DFT results

BaPtSn [P213] by DFT (r2SCAN) → ΔE_hull 0.0 meV atom⁻¹, cohesive energy of the solid 4.62 eV per atom, density of states at the Fermi level 0.20 per eV per atom, band value of the electronic specific heat coefficient 1.41 mJ/(mol K²), crystallographic density Dx 8.20 g/cc, ΔHf (incl. SOC) -0.938 eV per atom
ZrSnO4 [Cmmm] by r2SCAN, harmonic, at constant volume → harmonic vibrational heat capacity at 298 K calculated with r2SCAN 113.4 J/(mol K)
MgVFe4 [F-43m] by PBEsol+DMFT → linear specific heat coefficient γ 79.02 mJ/(mol K²)
B2 TiRu by PET-OMAD-S (machine-learned potential) → average linear thermal expansion coefficient at 300 K 7.782 ppm/°C, Grüneisen γ(300 K) 1.793, heat capacity at constant pressure (300 K) 46.16 J/(mol K), entropy S at T = 298.15 K 53.48 J/(mol K)
ordered MgIn3.75Ga0.25 [P4/mmm] by DFT (r2SCAN) → cohesive energy of the solid 2.32 eV per atom, density of states at the Fermi level 0.39 per eV per atom, band value of the electronic specific heat coefficient 4.55 mJ/(mol K²), crystallographic density Dx 6.45 g/cc
tetragonal zircon BiVO4 by DFT (r2SCAN) → average linear thermal expansion coefficient at 300 K 8.274 ppm/°C, basal-plane linear expansion coefficient α⊥ at 300 K 5.679 ppm/°C, linear thermal expansivity along c at 300 K 13.46 ppm/°C, Grüneisen γ(300 K) 1.356, heat capacity at constant pressure (300 K) 116.70 J/(mol K), entropy S at T = 298.15 K 143.10 J/(mol K); vs observed: BiVO4 (monoclinic, C2/c): linear thermal expansion coefficient = 4.664 10⁻⁶/K (ceramic, 298 to 508 K, dilatometry)
MnPd6Pt2 [C2/m] by DFT (r2SCAN) → ΔE_hull 25 meV atom⁻¹, cohesive energy of the solid 4.54 eV per atom, density of states at the Fermi level 1.39 per eV per atom, band value of the electronic specific heat coefficient 29.43 mJ/(mol K²), crystallographic density Dx 13.38 g/cc, ΔHf (incl. SOC) -0.188 eV per atom
Y4SbTe3 [I4/mmm] by r2SCAN+rVV10 → ΔE_hull 12 meV atom⁻¹, cohesive energy of the solid 5.00 eV per atom, density of states at the Fermi level 0.49 per eV per atom, band value of the electronic specific heat coefficient 9.28 mJ/(mol K²), crystallographic density Dx 6.14 g/cc, ΔHf (incl. SOC) -1.533 eV per atom
La2Pd2Cu15 [R-3m] by DFT (r2SCAN) → ΔE_hull 38 meV atom⁻¹, cohesive energy of the solid 4.09 eV per atom, density of states at the Fermi level 0.31 per eV per atom, band value of the electronic specific heat coefficient 13.9 mJ/(mol K²), crystallographic density Dx 8.81 g/cc
Pr3Sb5O12 [I-43m] by DFT (r2SCAN) → 50 K vibrational entropy 50 J/(mol K), 100 K vibrational entropy 152 J/(mol K), 200 K vibrational entropy 342 J/(mol K), 298 K vibrational entropy 494 J/(mol K), 600 K vibrational entropy 804 J/(mol K), 1000 K vibrational entropy 1050 J/(mol K)
Mg3Zr2TaN6 [C2/m] by DFT (r2SCAN) → ΔE_hull 50 meV atom⁻¹, cohesive energy of the solid 5.92 eV per atom, density of states at the Fermi level 0.17 per eV per atom, band value of the electronic specific heat coefficient 4.7 mJ/(mol K²), crystallographic density Dx 6.51 g/cc, ΔHf (incl. SOC) -1.482 eV per atom
NbCu [P4/mmm] by PBEsol+DMFT → linear specific heat coefficient γ 4.408 mJ/(mol K²)
Ti2FeCo2 [Immm] by PBEsol+DMFT → linear specific heat coefficient γ 36.155 mJ/(mol K²)
Mg3Sc4Ru [P4/mmm] by PBEsol+DMFT → linear specific heat coefficient γ 14.400 mJ/(mol K²)
Sr2Au6Sn3 [P-62m] by DFT (r2SCAN) → ΔE_hull 58 meV atom⁻¹, cohesive energy of the solid 3.56 eV per atom, density of states at the Fermi level 0.41 per eV per atom, band value of the electronic specific heat coefficient 10.6 mJ/(mol K²), crystallographic density Dx 10.44 g/cc, ΔHf (incl. SOC) -0.476 eV per atom
Ag4Ge2Te5 [R-3m] by r2SCAN+rVV10 → ΔE_hull 89 meV atom⁻¹, cohesive energy of the solid 3.01 eV per atom, density of states at the Fermi level 0.43 per eV per atom, band value of the electronic specific heat coefficient 11.2 mJ/(mol K²), crystallographic density Dx 6.80 g/cc, ΔHf (incl. SOC) 0.022 eV per atom
CuBeSe2 [I-42d] by PBEsol+DMFT → linear specific heat coefficient γ 7.096 mJ/(mol K²)
Ta2Te3 [C2/m] by r2SCAN+rVV10 → Cv (T = 50 K) 51.0 J/(mol K), Cv (T = 100 K) 94.0 J/(mol K), Cv (T = 200 K) 115.5 J/(mol K), Cv (T = 298 K) 120.5 J/(mol K), Cv (T = 600 K) 123.5 J/(mol K), Cv (T = 1000 K) 124.5 J/(mol K)
La3FeAl3Ge2 [P-62m] by DFT (r2SCAN) → ΔE_hull 66 meV atom⁻¹, cohesive energy of the solid 4.51 eV per atom, density of states at the Fermi level 0.18 per eV per atom, band value of the electronic specific heat coefficient 3.78 mJ/(mol K²), crystallographic density Dx 5.73 g/cc
Ba2In2Sn2As [C2/m] by DFT (r2SCAN) → ΔE_hull 116 meV atom⁻¹, cohesive energy of the solid 3.24 eV per atom, density of states at the Fermi level 0.22 per eV per atom, band value of the electronic specific heat coefficient 3.57 mJ/(mol K²), crystallographic density Dx 5.88 g/cc, ΔHf (incl. SOC) -0.636 eV per atom
ordered Hf0.5Ti0.5Nb7 [Cmmm] by DFT (r2SCAN) → ΔE_hull 29 meV atom⁻¹, cohesive energy of the solid 6.29 eV per atom, density of states at the Fermi level 1.46 per eV per atom, band value of the electronic specific heat coefficient 27.44 mJ/(mol K²), crystallographic density Dx 8.71 g/cc, ΔHf (incl. SOC) 0.027 eV per atom
ZrTi5Nb2 [Fmm2] by DFT (r2SCAN) → ΔE_hull 88 meV atom⁻¹, cohesive energy of the solid 5.16 eV per atom, density of states at the Fermi level 0.96 per eV per atom, band value of the electronic specific heat coefficient 18.16 mJ/(mol K²), crystallographic density Dx 5.85 g/cc
AuSb2Xe2F12 [P-1] by r2SCAN+rVV10 → 50 K vibrational entropy 99 J/(mol K), 100 K vibrational entropy 218 J/(mol K), 200 K vibrational entropy 400 J/(mol K), 298 K vibrational entropy 534 J/(mol K), 600 K vibrational entropy 801 J/(mol K), 1000 K vibrational entropy 1012 J/(mol K)
BaCo2Ge2 [Fddd] by DFT (r2SCAN) → ΔE_hull 93 meV atom⁻¹, cohesive energy of the solid 4.14 eV per atom, density of states at the Fermi level 0.47 per eV per atom, band value of the electronic specific heat coefficient 5.50 mJ/(mol K²), crystallographic density Dx 6.74 g/cc
Nb3TeSe5 [Cm] by PBEsol+DMFT → linear specific heat coefficient γ 11.304 mJ/(mol K²)
Mn3AlTe6 [Pm] by r2SCAN+rVV10 → Cv (T = 50 K) 116 J/(mol K), Cv (T = 100 K) 186 J/(mol K), Cv (T = 200 K) 228 J/(mol K), Cv (T = 298 K) 239 J/(mol K), Cv (T = 600 K) 247 J/(mol K), Cv (T = 1000 K) 248 J/(mol K)
SrCaMg2 [Fm-3m] by DFT (r2SCAN) → ΔE_hull 43 meV atom⁻¹, cohesive energy of the solid 1.88 eV per atom, density of states at the Fermi level 0.89 per eV per atom, band value of the electronic specific heat coefficient 8.36 mJ/(mol K²), crystallographic density Dx 2.15 g/cc
Y3Co2Ni [P4/mmm] by PBEsol+DMFT → linear specific heat coefficient γ 29.082 mJ/(mol K²)
L21 GdPd2In by r2SCAN, harmonic → high-to-low edge ratio of the lowest-lying vibrational band gap at the r2SCAN level (1 if no gap opens) 1, zero-point energy EZP from r2SCAN phonons 17.0 meV atom⁻¹, vibrational contribution to the entropy at 298 K using the r²SCAN functional 190.8 J/(mol K)
Li3AlF6 [Pna21] by DFT (r2SCAN) → Cv (T = 50 K) 19 J/(mol K), Cv (T = 100 K) 69 J/(mol K), Cv (T = 200 K) 153 J/(mol K), Cv (T = 298 K) 194 J/(mol K), Cv (T = 600 K) 233 J/(mol K), Cv (T = 1000 K) 243 J/(mol K); vs observed: heat capacity = 48.4 cal/(mol K) (298 K)
Ca2Cu6Ge5 [I4/mmm] by DFT (r2SCAN) → ΔE_hull 32 meV atom⁻¹, cohesive energy of the solid 3.90 eV per atom, density of states at the Fermi level 0.32 per eV per atom, band value of the electronic specific heat coefficient 10.0 mJ/(mol K²), crystallographic density Dx 6.33 g/cc
TiTaZn2 [P4mm] by DFT (r2SCAN) → ΔE_hull 114 meV atom⁻¹, cohesive energy of the solid 4.00 eV per atom, density of states at the Fermi level 0.45 per eV per atom, band value of the electronic specific heat coefficient 4.28 mJ/(mol K²), crystallographic density Dx 9.51 g/cc, ΔHf (incl. SOC) -0.105 eV per atom